Within PET-MAD-S 1.6 (machine-learned potential), AsNb (I4_1md, no. 109) is found to have a volume of 18 Å³ per atom. Experimentally, it has a volume of 17.39 Å³/atom (diffraction).

Ca3PSb2 (P6_3, no. 173) was studied in r²SCAN, where its reflectance at 589 nm equals 34.11 %, its refractive index at 589 nm equals 3.729, its extinction coefficient at 589 nm equals 0.524, its refractive index at 193 nm equals 1.613 and its extinction coefficient at 193 nm equals 1.731.